Simulation summary

| crystal | space group | system | method | volume [Å³ per atom] | observed |
|---|---|---|---|---|---|
| PdAuSn₂ | P3̄m1 | - | r²SCAN | 21 | - |
| GaSbO4 | P2/c | - | r²SCAN | 11 | - |
| Sr₃BiO₅ | P2₁/c | - | r²SCAN | 17 | - |
| C₆H₁₀N₂₂O₄ | P1̄ | at 3 GPa | HSE06+D3(BJ) | 9 | C6H10N22O4 (P-1) at ambient pressure: volume = 10.11 Å³/atom (173 K, diffraction) |